Calculated properties

Compound & Symmetry & experimental value & Theory & Result \\
\hline
Ca$_3$InP & C2/m & - & r²SCAN+rVV10 & energy above hull 91 meV/atom; cohesive energy 3.41 eV/atom; states at Fermi level 0.30 per eV per atom; unenhanced Sommerfeld coefficient 3.50 mJ/(mol K²); density 2.92 g/cm³ \\
Sr$_2$NiPd$_4$Ga$_3$ & P-4m2 & - & r²SCAN & energy above hull 104 meV/atom; cohesive energy 3.93 eV/atom; states at Fermi level 0.59 per eV per atom; unenhanced Sommerfeld coefficient 13.9 mJ/(mol K²); density 7.49 g/cm³ \\
Hf$_2$RhIr & Pmmn & - & r²SCAN & energy above hull 75 meV/atom; cohesive energy 7.27 eV/atom; states at Fermi level 0.66 per eV per atom; unenhanced Sommerfeld coefficient 6.24 mJ/(mol K²); density 15.62 g/cm³; formation energy with spin-orbit coupling -0.959 eV/atom \\
Hf$_4$GaC$_2$Te & P-6m2 & - & r²SCAN & energy above hull 67 meV/atom; cohesive energy 6.58 eV/atom; states at Fermi level 0.19 per eV per atom; unenhanced Sommerfeld coefficient 3.52 mJ/(mol K²); density 11.51 g/cm³; formation energy with spin-orbit coupling -0.855 eV/atom \\
Y2Pd5Pt5 & Pmmm & - & r²SCAN & energy above hull 40 meV/atom; cohesive energy 5.42 eV/atom; states at Fermi level 0.77 per eV per atom; unenhanced Sommerfeld coefficient 21.8 mJ/(mol K²); density 13.07 g/cm³; formation energy with spin-orbit coupling -0.648 eV/atom \\
NaSn2As2 & R-3m & Sommerfeld coefficient 3.97 mJ/(mol K²) (by relaxation calorimetry, on single crystals) & r²SCAN+rVV10 & energy above hull 0.0 meV/atom; cohesive energy 3.16 eV/atom; states at Fermi level 0.30 per eV per atom; unenhanced Sommerfeld coefficient 3.60 mJ/(mol K²); density 5.35 g/cm³; formation energy with spin-orbit coupling -0.322 eV/atom \\
Ba2MgAg4Al3 & P-4m2 & - & r²SCAN & energy above hull 73 meV/atom; cohesive energy 3.02 eV/atom; states at Fermi level 0.73 per eV per atom; unenhanced Sommerfeld coefficient 17.2 mJ/(mol K²); density 5.54 g/cm³ \\
Pd$_3$PtAg & C2/m & - & r²SCAN & energy above hull 52 meV/atom; cohesive energy 4.17 eV/atom; states at Fermi level 1.09 per eV per atom; unenhanced Sommerfeld coefficient 12.80 mJ/(mol K²); density 13.35 g/cm³; formation energy with spin-orbit coupling -0.005 eV/atom \\
Ni$_6$Cu$_5$As & Immm & - & r²SCAN & energy above hull 43 meV/atom; cohesive energy 4.21 eV/atom; states at Fermi level 0.44 per eV per atom; unenhanced Sommerfeld coefficient 12.5 mJ/(mol K²); density 9.29 g/cm³ \\
SrNi$_2$AsN & Cmcm & - & r²SCAN & energy above hull 71 meV/atom; cohesive energy 4.27 eV/atom; states at Fermi level 0.45 per eV per atom; unenhanced Sommerfeld coefficient 5.30 mJ/(mol K²); density 6.60 g/cm³ \\
CaLaY$_2$As$_4$ & P2/m & - & r²SCAN+rVV10 & energy above hull 72 meV/atom; cohesive energy 5.05 eV/atom; states at Fermi level 0.47 per eV per atom; unenhanced Sommerfeld coefficient 8.88 mJ/(mol K²); density 5.19 g/cm³ \\
FeRh$_2$Ir$_9$ & P4/mmm & - & r²SCAN & energy above hull 22 meV/atom; cohesive energy 6.67 eV/atom; states at Fermi level 0.88 per eV per atom; unenhanced Sommerfeld coefficient 24.8 mJ/(mol K²); density 19.72 g/cm³; formation energy with spin-orbit coupling -0.047 eV/atom \\
BaNi3Au2 & P6/mmm & - & r²SCAN & energy above hull 288 meV/atom; cohesive energy 3.93 eV/atom; states at Fermi level 0.70 per eV per atom; unenhanced Sommerfeld coefficient 9.90 mJ/(mol K²); density 10.89 g/cm³; formation energy with spin-orbit coupling -0.134 eV/atom \\
Sc$_5$ZrIn$_4$ & P4/mmm & - & r²SCAN & energy above hull 49 meV/atom; cohesive energy 3.99 eV/atom; states at Fermi level 0.62 per eV per atom; unenhanced Sommerfeld coefficient 14.7 mJ/(mol K²); density 5.69 g/cm³ \\
NaTl$_2$NpBr$_8$ & P2/m & - & r²SCAN+rVV10 & energy above hull 101 meV/atom; cohesive energy 3.12 eV/atom; states at Fermi level 0.50 per eV per atom; unenhanced Sommerfeld coefficient 14.3 mJ/(mol K²); density 5.16 g/cm³; formation energy with spin-orbit coupling -1.202 eV/atom \\
VIr3Al2 & P4/mmm & - & r²SCAN & energy above hull 16 meV/atom; cohesive energy 6.42 eV/atom; states at Fermi level 0.28 per eV per atom; unenhanced Sommerfeld coefficient 3.96 mJ/(mol K²); density 13.91 g/cm³; formation energy with spin-orbit coupling -0.857 eV/atom \\
IrNb$_4$Se$_{10}$ & P-1 & - & r²SCAN+rVV10 & energy above hull 70 meV/atom; cohesive energy 4.95 eV/atom; states at Fermi level 0.36 per eV per atom; unenhanced Sommerfeld coefficient 12.6 mJ/(mol K²); density 6.64 g/cm³; formation energy with spin-orbit coupling -0.836 eV/atom \\
HfTiCuZn & F-43m & - & r²SCAN & energy above hull 71 meV/atom; cohesive energy 4.25 eV/atom; states at Fermi level 0.67 per eV per atom; unenhanced Sommerfeld coefficient 6.36 mJ/(mol K²); density 9.11 g/cm³; formation energy with spin-orbit coupling -0.149 eV/atom \\
Th2Mn2Ge2C & C2/m & - & r²SCAN & energy above hull 17 meV/atom; cohesive energy 5.42 eV/atom; states at Fermi level 0.37 per eV per atom; unenhanced Sommerfeld coefficient 6.16 mJ/(mol K²); density 9.15 g/cm³; formation energy with spin-orbit coupling -0.604 eV/atom \\
CaAlSn & P6$_3$/mmc & - & r²SCAN & energy above hull 11 meV/atom; cohesive energy 3.47 eV/atom; states at Fermi level 0.11 per eV per atom; unenhanced Sommerfeld coefficient 0.78 mJ/(mol K²); density 3.96 g/cm³; formation energy with spin-orbit coupling -0.493 eV/atom \\
MgNi$_7$B$_3$ & I4$_1$/amd & - & r²SCAN & energy above hull 0.0 meV/atom; cohesive energy 5.13 eV/atom; states at Fermi level 0.51 per eV per atom; unenhanced Sommerfeld coefficient 13.3 mJ/(mol K²); density 7.38 g/cm³ \\
ScCuSi & P2$_1$/m & ScCuSi (TiNiSi type, Pnma): density 4.81 g/cm³ (X-ray density, X-ray diffraction) & r²SCAN & energy above hull 0.0 meV/atom; cohesive energy 4.90 eV/atom; states at Fermi level 0.13 per eV per atom; unenhanced Sommerfeld coefficient 0.90 mJ/(mol K²); density 4.89 g/cm³ \\
ScHfAu4 & P4/mmm & - & r²SCAN & energy above hull 8 meV/atom; cohesive energy 4.77 eV/atom; states at Fermi level 0.22 per eV per atom; unenhanced Sommerfeld coefficient 3.06 mJ/(mol K²); density 15.29 g/cm³; formation energy with spin-orbit coupling -0.788 eV/atom \\
Ta4VW5 & P4/mmm & - & r²SCAN & energy above hull 50 meV/atom; cohesive energy 7.71 eV/atom; states at Fermi level 0.77 per eV per atom; unenhanced Sommerfeld coefficient 18.3 mJ/(mol K²); density 17.19 g/cm³; formation energy with spin-orbit coupling -0.073 eV/atom \\
Ca$_3$Cu$_8$Sn$_4$ & P6$_3$mc & - & r²SCAN & energy above hull 5 meV/atom; cohesive energy 3.67 eV/atom; states at Fermi level 0.37 per eV per atom; unenhanced Sommerfeld coefficient 13.1 mJ/(mol K²); density 6.67 g/cm³; formation energy with spin-orbit coupling -0.309 eV/atom \\
Ba2PaO4 & Pbam & - & r²SCAN & energy above hull 0.0 meV/atom; cohesive energy 6.45 eV/atom; states at Fermi level 0.06 per eV per atom; unenhanced Sommerfeld coefficient 0.98 mJ/(mol K²); density 7.25 g/cm³; formation energy with spin-orbit coupling -3.347 eV/atom \\
ZrTi4In3 & P4/mmm & - & r²SCAN & energy above hull 58 meV/atom; cohesive energy 4.17 eV/atom; states at Fermi level 0.72 per eV per atom; unenhanced Sommerfeld coefficient 13.60 mJ/(mol K²); density 6.63 g/cm³ \\
MgPdAuSn & F-43m & - & r²SCAN & energy above hull 92 meV/atom; cohesive energy 3.59 eV/atom; states at Fermi level 0.25 per eV per atom; unenhanced Sommerfeld coefficient 2.40 mJ/(mol K²); density 10.38 g/cm³; formation energy with spin-orbit coupling -0.465 eV/atom \\
Y5Ge6 & Cmmm & - & r²SCAN & energy above hull 45 meV/atom; cohesive energy 4.85 eV/atom; states at Fermi level 0.38 per eV per atom; unenhanced Sommerfeld coefficient 9.9 mJ/(mol K²); density 5.95 g/cm³ \\
NbMnCo4 & F-43m & - & r²SCAN & energy above hull 21 meV/atom; cohesive energy 4.89 eV/atom; states at Fermi level 0.86 per eV per atom; unenhanced Sommerfeld coefficient 12.12 mJ/(mol K²); density 8.57 g/cm³ \\
Ba19In9N9 & C2/m & - & r²SCAN+rVV10 & energy above hull 8 meV/atom; cohesive energy 3.62 eV/atom; states at Fermi level 0.31 per eV per atom; unenhanced Sommerfeld coefficient 27.0 mJ/(mol K²); density 5.53 g/cm³ \\
Ti$_2$RuIr & P4/mmm & - & r²SCAN & energy above hull 42 meV/atom; cohesive energy 6.56 eV/atom; states at Fermi level 0.72 per eV per atom; unenhanced Sommerfeld coefficient 6.76 mJ/(mol K²); density 11.03 g/cm³; formation energy with spin-orbit coupling -0.857 eV/atom \\